Calculated properties

At the GGA-PBEsol level, ZrAu2 in I4/mmm shows a mean atomic volume of 18.3 Å³ per atom.
According to GGA-PBEsol, orthorhombic Mg2InRu3Ir3Sn3 in Imm2 has a mean atomic volume of 15.7 Å³ per atom.
According to r²SCAN, trigonal ScAuS2 in P3m1 has a mean atomic volume of 20.7 Å³ per atom.
At the r²SCAN level, monoclinic Ta3WB4 in Cm (Cm order) shows a mean atomic volume of 11.0 Å³ per atom.
According to r2SCAN+rVV10, cubic Li2TlBi in Fm-3m has a mean atomic volume of 22.4 Å³ per atom.
According to r²SCAN, C15 TaV2 in Fd-3m has a mean atomic volume of 14.9 Å³ per atom. Experimentally, TaV2 (Fd-3m) has a volume of 15.29 Å³/atom (diffraction).
At the r²SCAN level, tetragonal Li2Zr2Pt2GaAl in P-4m2 shows a mean atomic volume of 15.8 Å³ per atom.
According to GGA-PBEsol, MgZn7S4Se4 in P3m1 has a mean atomic volume of 21.2 Å³ per atom.
According to rev-vdW-DF2, tetragonal TlHSe in I4mm has a mean atomic volume of 26.4 Å³ per atom.
At the LDA level, Ge2SiC in P-4m2 shows a mean atomic volume of 16.0 Å³ per atom.
At the GGA-PBEsol level, HfTa2NbC3 in R3m shows a mean atomic volume of 12.5 Å³ per atom.
According to rVV10, 2H-TaS2 in P63/mmc (-1.2% uniaxial strain along [1-100]) has a mean atomic volume of 19.7 Å³ per atom. In the lab, unstrained TaS2 (P63/mmc) shows a volume of 19.18 Å³/atom (diffraction).
According to GGA-PBEsol, Ag2CuSbSe4 in I-42m has a mean atomic volume of 25.0 Å³ per atom.
At the r²SCAN level, hexagonal Ti2PdCuGa2 in P-6m2 shows a mean atomic volume of 14.9 Å³ per atom.
According to r²SCAN, orthorhombic BeHgZnTe3 in Imm2 has a mean atomic volume of 28.6 Å³ per atom.
According to GGA-PBEsol, tetragonal Al2SSe2 in I41md (at 1 GPa) has a mean atomic volume of 25.9 Å³ per atom.